DFT results

IrKO8V2 [C2/m] by r2SCAN meta-GGA → energy of formation -2.0 eV per atom
AuBa6Ga2N [P21/c] by r2SCAN meta-GGA → net moment 0.2 μB per atom
Ce2CoIn8 [P4/mmm] by r2SCAN meta-GGA → energy of formation -0.4 eV per atom
N3NaTa2 [P-3m1] by r2SCAN meta-GGA → net moment 0.0 μB per atom
CaCdOTe [P63mc] by DFT (PBEsol) → volume 23 Å³ per atom
H5SrTi [Pnma] by r2SCAN meta-GGA → hole mass (along a) 1.2 m_e, hole mass (along b) 3.1 m_e, hole mass (along c) 32 m_e
Pt2Se8SnTi [Cm], two-dimensional crystal, 3 layers by rVV10 → cleavage energy 0.4 J/m²
BaO7Re2 [C2/c] by DD-RSH-CAM with spin-orbit coupling → calculated excess of the least direct gap over the band gap by DD-RSH-CAM 0.00 eV
anti-ThCr2Si2-type BiLa2O2, Ce-for-La substitution, 10% Ce by DFT (PBEsol) (remark: doubtful: the average over energy may be far from the value at the Fermi level itself, and can even change the other way) → density of states within about 0.4 eV of the Fermi level 0.630 states/eV per atom
Mo2Si [I4/mcm] by r2SCAN meta-GGA → nearest neighbours (Si–Si) 2.46 Å, nearest neighbours (Mo–Si) 2.55 Å
O8SiSn6 [F-43m] by r²SCAN+rVV10 → volume 18 Å³ per atom [expt.: O8SiSn6 (P63mc): volume 18.77 Å³/atom (diffraction)]
Mg12InGa3 [P4/mmm] by r2SCAN meta-GGA → width of hyperbolic range 0.00 eV, mean interband ε2 from 800 to 2500 nm 40
GaN/In0.25Al0.375Ga0.375N on GaN(0001) by HSE06 + SOC (remark: this method failed a lab check: barrier for holes) → hole barrier from the first layer into the second -0.045 eV
PbS3Sc [R-3] by r2SCAN meta-GGA → calculated least direct gap 0.72 eV
silver indium sulfide [Pna21], electrons as charge carriers by HSE06 + SOC → highest power factor over relaxation time (300 K) 1.6 ×10¹⁰ W/(m K² s), highest power factor over relaxation time (600 K) 4.5 ×10¹⁰ W/(m K² s), highest power factor over relaxation time (900 K) 8.0 ×10¹⁰ W/(m K² s)
ThSi2-type erbium disilicide by r2SCAN meta-GGA (remark: metallic, and in good metals electrons carry most of the heat) → bulk over shear modulus 2.88, longitudinal sound speed 4.60 km/s, transverse sound speed 2.24 km/s, mean sound speed 2.51 km/s, Debye temperature 282 K, minimum lattice thermal conductivity 0.72 W/(m K)
hexagonal lanthanum oxide [P-3m1], complex of a Ge-for-La substitution and a vacancy on the La sublattice by HSE06 hybrid DFT (remark: some electrons of Ge_La–v_La(-6) may be the host's own; Ge_La–v_La(-6) may not be converged; Ge_La–v_La can rearrange into a lower defect; the host may rearrange around Ge_La–v_La(-6)) → metastable transition level above valence band (-5/-6) 4.45 eV, metastable transition level below conduction band (-5/-6) 0.86 eV
BaPdZn3 [I4mm] by r²SCAN+SOC → volume 21 Å³ per atom
CuGaInZr [Pmmm] by r2SCAN meta-GGA → unscreened plasma energy of free electrons 4.85 eV, least unscreened plasma energy over polarisations 4.05 eV, lowest plasmon 14.19 eV, sunlight absorbed by an opaque piece 46 %, daylight through a 10 nm film 21 %, width of hyperbolic range 0.00 eV
Ba2SnGe [Amm2], 119Sn Mössbauer spectrum by r2SCAN meta-GGA → isomer shift against CaSnO3 or SnO2 (Sn) 1.99 mm/s, quadrupole splitting (Sn) 1.81 mm/s, field gradient Vzz (Sn) -20.1 ×10²¹ V/m², field gradient's asymmetry (Sn) 0.73
Ba2O6PtZn [Fm-3m] by r2SCAN meta-GGA → electrons per atom (filled shells, O 2p) 5.1, band centre from the Fermi level (filled shells, O 2p) -2.58 eV
C12H6N4O2S [P-1] by r²SCAN+rVV10 → mean Bader basin volume (C) 9.5 Å³, mean Bader basin volume (H) 6.0 Å³, mean Bader basin volume (O) 18.3 Å³, mean Bader basin volume (N) 15.4 Å³, mean Bader basin volume (S) 5.0 Å³
Ag2PdY3(11-20) [P-3m1], 7.5 Å film by HSE06 hybrid DFT → density of states within about 0.2 eV of the Fermi level 0.723 states/eV per atom
amorphous silicon aluminum calcium oxynitride (Si0.44Al0.33Ca0.23O0.642N0.642) by r²SCAN+rVV10 (remark: a learned potential made the glass) → density 2.956 g/cm³, Young's modulus 146.877 GPa, mean coordination of the cations 4.604, mean bond length 1.990 Å, formation energy -2.190 eV/atom